Benchmark for rhombohedral LaAlO3

### C11
| source | value | notes |
|---|---|---|
| SevenNet-0 (machine-learned potential) | 259 GPa | calculated |
| MACE-MPA-0+D3(BJ) (machine-learned potential) | 341.7 GPa | calculated |
| r2SCAN+D3 | 362 GPa | calculated |
| BLYP | 315 GPa | calculated |
| DFT (PBE) | 288.7 GPa | calculated |
| r2SCAN meta-GGA | 243.6 GPa | calculated |
| PET-OMat-S (machine-learned potential) | 343.1 GPa | calculated |
| rVV10 | 320 GPa | calculated |
| r2SCANh | 363 GPa | calculated |
| PBE0 | 351 GPa | calculated |
| DFT (PBEsol) | 305.4 GPa | calculated |
| HSE06 hybrid DFT | 346.3 GPa | calculated |
| vdW-DF2 | 311 GPa | calculated |
| revPBE+D3 | 318 GPa | calculated |
| experiment | 337 GPa | Brillouin scattering and ultrasound |

### Lattice constant a
| source | value | notes |
|---|---|---|
| PBE0 | 5.36 Å | calculated |
| DFT-LDA | 5.309 Å | calculated |
| vdW-DF2 | 5.494 Å | calculated |
| DFT (PBEsol) | 5.353 Å | calculated |
| r2SCAN+D3 | 5.35 Å | calculated |
| r2SCAN meta-GGA | 5.364 Å | calculated |
| HSE06 hybrid DFT | 5.358 Å | calculated |
| LAK | 5.406 Å | calculated |
| revPBE+D3 | 5.371 Å | calculated |
| revTPSS | 5.366 Å | calculated |
| optB86b-vdW | 5.378 Å | calculated |
| MS2 | 5.352 Å | calculated |
| RPBE | 5.459 Å | calculated |
| DFT (PBE) | 5.411 Å | calculated |
| experiment | 3.791 Å | perovskite, 298 K, pseudo-cubic |
| experiment | 3.79 Å | pseudo-cubic perovskite, single crystal, pseudo-cubic lattice parameter |
| experiment | 3.793 Å | perovskite, pseudocubic lattice parameter |
| experiment | 3.792 Å | pseudocubic perovskite, single crystal, pseudocubic cell |

### Thermal expansion at 300 K
| source | value | notes |
|---|---|---|
| r2SCAN meta-GGA | 8 10⁻⁶/K | calculated |
| experiment | 10 10⁻⁶/K | perovskite, pseudocubic cell |

### C12
| source | value | notes |
|---|---|---|
| vdW-DF2 | 111 GPa | calculated |
| MACE-MPA-0+D3(BJ) (machine-learned potential) | 139.5 GPa | calculated |
| DFT (PBEsol) | 179.6 GPa | calculated |
| PBE+D3 | 141 GPa | calculated |
| r2SCAN+rVV10 | 141 GPa | calculated |
| HSE06 hybrid DFT | 143 GPa | calculated |
| LAK | 124 GPa | calculated |
| DFT (PBE) | 163.9 GPa | calculated |
| PBE0 | 142 GPa | calculated |
| r2SCAN0 | 145 GPa | calculated |
| optB86b-vdW | 144 GPa | calculated |
| revPBE+D3 | 142 GPa | calculated |
| r2SCAN meta-GGA | 140 GPa | calculated |
| optB88-vdW | 143 GPa | calculated |
| experiment | 151 GPa | Brillouin scattering and ultrasound |

### C44
| source | value | notes |
|---|---|---|
| r2SCANh | 126 GPa | calculated |
| SevenNet-0 (machine-learned potential) | 85.32 GPa | calculated |
| r2SCAN+D3 | 127 GPa | calculated |
| PET-OMat-S (machine-learned potential) | 107.7 GPa | calculated |
| DFT (PBE) | 92.1 GPa | calculated |
| r2SCAN meta-GGA | 110.5 GPa | calculated |
| vdW-DF-cx | 115 GPa | calculated |
| DFT (PBEsol) | 97.24 GPa | calculated |
| B3LYP | 115 GPa | calculated |
| PBE0 | 123 GPa | calculated |
| HSE06 hybrid DFT | 115.2 GPa | calculated |
| vdW-DF3-opt2 | 115 GPa | calculated |
| rVV10 | 109 GPa | calculated |
| r2SCAN+D4 | 125 GPa | calculated |
| experiment | 121 GPa | Brillouin scattering and ultrasound |

### C66
| source | value | notes |
|---|---|---|
| PBE0 | 105 GPa | calculated |
| r2SCAN+D4 | 109 GPa | calculated |
| r2SCAN meta-GGA | 110 GPa | calculated |
| DFT (PBE) | 94.9 GPa | calculated |
| vdW-DF-cx | 87.3 GPa | calculated |
| rev-vdW-DF2 | 94.7 GPa | calculated |
| rVV10 | 94.6 GPa | calculated |
| B3LYP | 109 GPa | calculated |
| r2SCAN0 | 115 GPa | calculated |
| HSE06 hybrid DFT | 103 GPa | calculated |
| optB86b-vdW | 91.6 GPa | calculated |
| LAK | 125 GPa | calculated |
| BLYP | 102 GPa | calculated |
| vdW-DF3-opt2 | 90.8 GPa | calculated |
| experiment | 93 GPa | Brillouin scattering and ultrasound |

### Volume
| source | value | notes |
|---|---|---|
| MACE-MPA-0 (machine-learned potential) | 11.17 Å³/atom | calculated |
| DFT (PBEsol) | 10.79 Å³/atom | calculated |
| revPBE+D3 | 10.9 Å³/atom | calculated |
| DFT (PBE) | 11.19 Å³/atom | calculated |
| vdW-DF-cx | 10.89 Å³/atom | calculated |
| PET-OMat-S+D3(BJ) (machine-learned potential) | 10.9 Å³/atom | calculated |
| HSE06 hybrid DFT | 10.84 Å³/atom | calculated |
| revTPSS | 10.9 Å³/atom | calculated |
| DFT-LDA | 10.54 Å³/atom | calculated |
| optB86b-vdW | 10.95 Å³/atom | calculated |
| CHGNet 0.3.0 (machine-learned potential) | 11.14 Å³/atom | calculated |
| HSE06+D3 | 10.54 Å³/atom | calculated |
| WC | 10.87 Å³/atom | calculated |
| r2SCAN meta-GGA | 10.89 Å³/atom | calculated |
| experiment | 10.85 Å³/atom | diffraction |
| experiment | 11.05 Å³/atom | diffraction |

### Heat capacity at 300 K
| source | value | notes |
|---|---|---|
| r2SCAN meta-GGA | 95.5 J/(K mol LaAlO3) | calculated |
| experiment | 185.29 J/(mol K) for La2Al2O6 | heat capacity, 298 K |

### Electronic dielectric constant
| source | value | notes |
|---|---|---|
| r2SCAN with independent particles and HSE06's gap | 4.07 | calculated |
| r2SCAN meta-GGA | 4.4 | calculated |
| r2SCAN0 | 3.99 | calculated |
| r2SCAN+D4 | 4.401 | calculated |
| DFT (PBEsol) | 4.756 | calculated |
| DFT (PBE) | 4.703 | calculated |
| an independent-particle absorption spectrum (r2SCAN, shifted to HSE06's gap), by independent particles | 4.09 | calculated |
| SG4 | 4.784 | calculated |
| r2SCANh | 4.21 | calculated |
| HSE06, on the structure from r2SCANh | 4.18 | calculated |
| HSE06 hybrid DFT | 4.17 | calculated |
| r2SCAN+D3(BJ)-ATM | 4.402 | calculated |
| r2SCAN+D3(BJ) | 4.405 | calculated |
| DFT-LDA | 4.741 | calculated |
| experiment | 4.51 | perovskite, single crystal, FTIR reflectivity with factorized TO-LO fit |

### Density
| source | value | notes |
|---|---|---|
| r2SCAN+rVV10 | 6.57 g/cm³ | calculated |
| DFT (PBEsol) | 6.583 g/cm³ | calculated |
| DFT-LDA | 6.741 g/cm³ | calculated |
| r2SCAN meta-GGA | 6.51 g/cm³ | calculated |
| HSE06 hybrid DFT | 6.55 g/cm³ | calculated |
| r2SCANh | 6.56 g/cm³ | calculated |
| r2SCAN0 | 6.62 g/cm³ | calculated |
| DFT (PBE) | 6.373 g/cm³ | calculated |
| derived from the RPA on the volume (on PBEsol's orbitals) | 6.47 g/cm³ | calculated |
| experiment | 6.51 g/cm³ | pseudocubic perovskite, single crystal, 298 K |
| experiment | 6.532 g/cm³ | perovskite, from unit-cell volume |